Computed values

formula; symmetry; system; theory; remark; result; lab value
monteponite (CdO); -; at 4 GPa; WC; doubtful; density of states within about 0.2 eV of the Fermi level 0.042 states/eV per atom; -
NiSi; -; (001) slab, about 11 Å thick, with Pt for the outermost Ni; GGA-PBE; -; density of states within about 0.2 eV of the Fermi level 0.332 states/eV per atom; -
NiWMoAl; F-43m; on the lattice of TiWMoAl; GGA-PBE; -; "density of states within about 0.2 eV of the Fermi level 0.872 states/eV per atom; mean Fermi velocity 2.952 10⁵ m/s; largest spin moment on one atom 0.000 μB"; -
N4Nb3Zr; P-6m2; -; r²SCAN; -; "density of states within about 0.2 eV of the Fermi level 0.220 states/eV per atom; shear modulus (Hill average) 193.2 GPa; Young's modulus (Hill average) 480.4 GPa; elastic constant C11 584.0 GPa; elastic constant C12 194.7 GPa; elastic constant C13 150.8 GPa"; -
fcc Ag; -; at 15 GPa; r²SCAN; -; "density of states within about 0.2 eV of the Fermi level 0.238 states/eV per atom; mean Fermi velocity 15.32 10⁵ m/s; Drude plasma energy (mean over directions) 9.786 eV; resistivity times mean free path, ρλ (mean over directions) 7.971 10⁻¹⁶ Ω m²"; Ag (Fm-3m) at ambient pressure: plasma energy = 9.01 eV (Drude fit by eye to infrared optical constants)
CMoSiTi; P6_3mc; on the lattice of TiMoAlC; DFT-LDA; -; density of states within about 0.2 eV of the Fermi level 0.571 states/eV per atom; -
B2 RuSc; Pm-3m; -0.5% biaxial strain in the (001) plane; PBEsol+SOC; -; "density of states within about 0.2 eV of the Fermi level 0.902 states/eV per atom; mean Fermi velocity 5.205 10⁵ m/s"; -
AgGeNi2; Fm-3m; on the lattice of Ni2AgSn; GGA-PBE; -; "density of states within about 0.2 eV of the Fermi level 0.699 states/eV per atom; mean Fermi velocity 4.773 10⁵ m/s; largest spin moment on one atom 0.000 μB"; -
HfPt2Sn; Fm-3m; on the lattice of HfNi2Sn; PBEsol+SOC; -; "density of states within about 0.2 eV of the Fermi level 0.461 states/eV per atom; mean Fermi velocity 6.362 10⁵ m/s"; -
Al2CoRu; P4/mmm; -3% uniaxial strain along [001]; GGA-PBEsol; -; "density of states within about 0.2 eV of the Fermi level 0.615 states/eV per atom; mean Fermi velocity 3.579 10⁵ m/s; energy relative to the unstrained cell 9.595 meV/atom; uniaxial stress, positive in tension -8.452 GPa"; -
fluorite-type Al2Pt; Fm-3m; +3% biaxial strain in the (110) plane; r²SCAN; -; "density of states within about 0.2 eV of the Fermi level 0.383 states/eV per atom; mean Fermi velocity 10.08 10⁵ m/s; mean in-plane stress, positive in tension 4.022 GPa"; -
Zr3Hf; Pm-3m; -; GGA-PBEsol; -; "density of states within about 0.2 eV of the Fermi level 1.401 states/eV per atom; mean Fermi velocity 4.628 10⁵ m/s; Drude plasma energy (mean over directions) 6.496 eV; resistivity times mean free path, ρλ (mean over directions) 6.028 10⁻¹⁶ Ω m²"; -
AgCd; Pm-3m; on the lattice of MgAg; GGA-PBEsol; -; "density of states within about 0.2 eV of the Fermi level 0.245 states/eV per atom; mean Fermi velocity 14.73 10⁵ m/s; shear modulus (Hill average) 23.61 GPa; Young's modulus (Hill average) 66.21 GPa; elastic constant C11 116.8 GPa; elastic constant C12 110.7 GPa"; -
Hg2Na; P6/mmm; -; GGA-PBEsol; -; "density of states within about 0.2 eV of the Fermi level 0.312 states/eV per atom; mean Fermi velocity 10.03 10⁵ m/s; shear modulus (Hill average) 13.32 GPa; Young's modulus (Hill average) 35.27 GPa; elastic constant C11 64.47 GPa; elastic constant C12 33.55 GPa"; -
CuIrW2; Pmm2; -; r²SCAN; -; "density of states within about 0.2 eV of the Fermi level 0.609 states/eV per atom; mean Fermi velocity 4.200 10⁵ m/s; Drude plasma energy (mean over directions) 5.037 eV; resistivity times mean free path, ρλ (mean over directions) 9.876 10⁻¹⁶ Ω m²"; -
TiNbMo2; Fm-3m; -; r²SCAN; doubtful; density of states within about 0.2 eV of the Fermi level 1.114 states/eV per atom; -
AgSn3; P-3m1; on the lattice of AgIn3; AM05; -; density of states within about 0.2 eV of the Fermi level 0.489 states/eV per atom; -
hexagonal close-packed Zn; -; -; GGA-PBE; doubtful: the average over energy may be far from the value at the Fermi level itself, and can even change the other way; density of states within about 0.2 eV of the Fermi level 0.190 states/eV per atom; -
face-centered cubic Li; -; +2.4% biaxial strain in the (110) plane; optB86b-vdW; -; "density of states within about 0.2 eV of the Fermi level 0.493 states/eV per atom; mean Fermi velocity 8.079 10⁵ m/s; Drude plasma energy (mean over directions) 6.541 eV; resistivity times mean free path, ρλ (mean over directions) 9.813 10⁻¹⁶ Ω m²; mean in-plane stress, positive in tension 0.517 GPa"; unstrained Li (Im-3m): plasma energy = 6.4 eV (by fitting optical data)
rock-salt ScN; Fm-3m; +2% uniaxial strain along [001], other dimensions held; GGA-PBE; -; "density of states within about 0.2 eV of the Fermi level 0.018 states/eV per atom; energy relative to the unstrained cell 4.773 meV/atom; uniaxial stress, positive in tension 6.972 GPa"; -
BaSn; Cmcm; -; GGA-PBEsol; -; "density of states within about 0.2 eV of the Fermi level 0.393 states/eV per atom; mean Fermi velocity 3.378 10⁵ m/s; Drude plasma energy (mean over directions) 1.838 eV; resistivity times mean free path, ρλ (mean over directions) 61.18 10⁻¹⁶ Ω m²"; -
Cd(001) slab; I4/mmm; 4.3 Å film; WC; doubtful; density of states within about 0.2 eV of the Fermi level 0.559 states/eV per atom; -
NaCl-type LuS; -; +0.75% biaxial strain in the (001) plane; WC; -; "density of states within about 0.2 eV of the Fermi level 0.403 states/eV per atom; mean Fermi velocity 9.655 10⁵ m/s; energy relative to the unstrained cell 2.080 meV/atom; mean in-plane stress, positive in tension 2.247 GPa"; -
TiPt2; Cmmm; -; LDA (VWN); -; "density of states within about 0.2 eV of the Fermi level 1.075 states/eV per atom; largest spin moment on one atom 0.000 μB"; -
BMoW; P3m1; -; GGA-PBE; -; "density of states within about 0.2 eV of the Fermi level 0.401 states/eV per atom; mean Fermi velocity 5.779 10⁵ m/s"; -
CrC2; P6222; -; r²SCAN; -; density of states within about 0.2 eV of the Fermi level 0.493 states/eV per atom; -
fcc Al; -; -; GGA-PBE; -; "density of states within about 0.2 eV of the Fermi level 0.412 states/eV per atom; mean Fermi velocity 14.34 10⁵ m/s; elastic constant C11 110.8 GPa; elastic constant C12 62.45 GPa; elastic constant C44 31.01 GPa; Drude plasma energy (mean over directions) 12.43 eV"; C11 = 107.3 GPa (fcc, single crystal, 298 K), C12 = 62 GPa (fcc, single crystal, 298 K), C44 = 28.2 GPa (fcc, 298 K), plasma energy = 14.98 eV
MnNi4; I4/mmm; (110) surface, 6.9 Å film; GGA-PBEsol; doubtful; density of states within about 0.2 eV of the Fermi level 2.010 states/eV per atom; -
AlTa; P-3m1; -; GGA-PBE; -; "density of states within about 0.2 eV of the Fermi level 0.607 states/eV per atom; mean Fermi velocity 4.190 10⁵ m/s"; -
AgAlCu; P3m1; -; optB88-vdW; -; "density of states within about 0.2 eV of the Fermi level 0.310 states/eV per atom; mean Fermi velocity 9.448 10⁵ m/s"; -
AgAl2Cu; R3m; -; AM05; -; density of states within about 0.2 eV of the Fermi level 0.294 states/eV per atom; -
MoW7; Im-3m; -; rVV10; -; density of states within about 0.2 eV of the Fermi level 0.471 states/eV per atom; -